DFT results

Task: estimate the the RPA on formation and cohesion (on r2SCAN's orbitals) result for MgIn2GeN4 (I-42m).
Answer: cohesive energy in the random-phase approximation 3.99 eV per atom

Q: What does r2SCAN+D3(BJ) give for AgHfPO5 (C2/c)?
A: The average high-frequency dielectric constant is 3.540 and the n∞ (orientational average) is 1.881.

Task: estimate the r2SCAN meta-GGA result for VRuAs (Pnma).
Answer: absolute value of the nuclear quadrupole coupling constant of ruthenium 27.1 MHz, Ru NQR frequency ν_NQR (highest line) 8.12 MHz, As-site Vzz 5.37 ×10²¹ V/m², asymmetry parameter of the electric field gradient at As 0.77, absolute value of the nuclear quadrupole coupling constant of arsenic 40.4 MHz and As NQR frequency ν_NQR (highest line) 22.1 MHz

Q: What does r2SCAN+rVV10 give for RbKGeBr₄ (I4mm)?
A: The absolute value of the nuclear quadrupole coupling constant of potassium is 1.27 MHz, the K NQR frequency ν_NQR (highest line) is 0.635 MHz, the Ge-site Vzz is 0.83 ×10²¹ V/m², the asymmetry parameter of the electric field gradient at Ge is 0.00, the absolute value of the nuclear quadrupole coupling constant of germanium is 3.93 MHz and the Ge NQR frequency ν_NQR (highest line) is 0.655 MHz.

Task: estimate the DFT (PBEsol) result for chalcopyrite silver aluminum disulfide (-2% biaxial strain in the (100) plane).
Answer: calculated electronic band gap 1.8 eV
Experimentally, unstrained AgAlS2 (I-42d) has a band gap of 3.13 eV (single crystal, room-temperature gap).

Q: What does r2SCAN meta-GGA give for LiYTi₂O₆ (Pmc2₁)?
A: The volume per atom is 11 Å³/atom.

Q: What does HSE06 hybrid DFT give for In_Ge in ordered RuGe₀.₂₅Si₀.₇₅ (P4/mmm) (1 in 4)?
A: The DOS within ~0.4 eV of EF is 0.137 states/eV per atom.

Q: What does r2SCAN with HSE06 band edges give for Ca5Au3 on InAlAs2(001) (remark: this method failed its lab check)?
A: The ΦBn is 0.22 eV and the ΦBp is 1.14 eV.

Task: estimate the r2SCAN+rVV10 shifted to the HSE06 gap result for C9H12CuN4O4 (P-1).
Answer: n∞ 1.70, optical permittivity ε_opt 2.89, refractive index n (λ = 589 nm) 1.73, double refraction at long wavelengths 0.299, birefringence Δn at 589 nm 0.335 and Abbe coefficient 31

Task: estimate the r2SCAN meta-GGA result for VCrNiPt (Pmmm).
Answer: volume-specific absorption cross-section σ_abs/V of a small sphere in H₂O (400–700 nm) 8.5 μm²/μm³ and volume-specific absorption cross-section σ_abs/V of a small sphere in H₂O (700–1350 nm) 3.8 μm²/μm³

Q: What does r2SCAN+rVV10 with HSE06 band edges give for interstitial O in ZnMoTeO6 (P21212) (in the growth that favours it most)?
A: The defect formation energy with EF halfway between the VBM and CBM is 2.44 eV.

Q: What does DFT (PBEsol) give for Pb_Ga (next to 1 As and 3 P) in Ga₆P₂As₃Sb (Pm) (1 in 12)?
A: The substitution energy is 1.6 eV.

Task: estimate the HSE06 with spin–orbit coupling result for hole carriers in SrLa₂Ta₂N₆ (I4/mmm).
Answer: Seebeck coefficient S at T = 300 K and doping concentration 1e+18 cm⁻³ 520 μV K⁻¹, Seebeck coefficient S at T = 300 K and doping concentration 1e+19 cm⁻³ 322 μV K⁻¹, Seebeck coefficient S at T = 300 K and doping concentration 1e+20 cm⁻³ 131 μV K⁻¹ and Seebeck coefficient S at T = 300 K and doping concentration 1e+21 cm⁻³ 35 μV K⁻¹

Task: estimate the r2SCAN with spin–orbit coupling result for electron transport in Hg₃Te₂Br₂ (I2₁3).
Answer: Seebeck coefficient S at T = 900 K and doping concentration 1e+18 cm⁻³ -650 μV K⁻¹, Seebeck coefficient S at T = 900 K and doping concentration 1e+19 cm⁻³ -452 μV K⁻¹, Seebeck coefficient S at T = 900 K and doping concentration 1e+20 cm⁻³ -259 μV K⁻¹ and Seebeck coefficient S at T = 900 K and doping concentration 1e+21 cm⁻³ -101 μV K⁻¹

Task: estimate the PET-OMAD-S (machine-learned potential) result for ordered Cd₀.₅Zn₀.₅S (I-42d).
Answer: κl,avg (300 K) 11.90 W/m-K, κL (⊥ c, 300 K) 12.42 W/m-K, c-axis component of the lattice thermal conductivity tensor at 300 K 10.86 W/m-K and lattice thermal conductivity (κxx + κyy + κzz)/3 at 300 K with one isotope per element 12.47 W/m-K

Q: What does r2SCAN+U+rVV10 give for RbNiCoCl₆ (P312)?
A: The absolute value of the nuclear quadrupole coupling constant of nickel is 1.82 MHz, the Ni NQR frequency ν_NQR (highest line) is 0.908 MHz, the Co-site Vzz is -0.74 ×10²¹ V/m², the asymmetry parameter of the electric field gradient at Co is 0.00, the absolute value of the nuclear quadrupole coupling constant of cobalt is 7.51 MHz and the Co NQR frequency ν_NQR (highest line) is 1.61 MHz.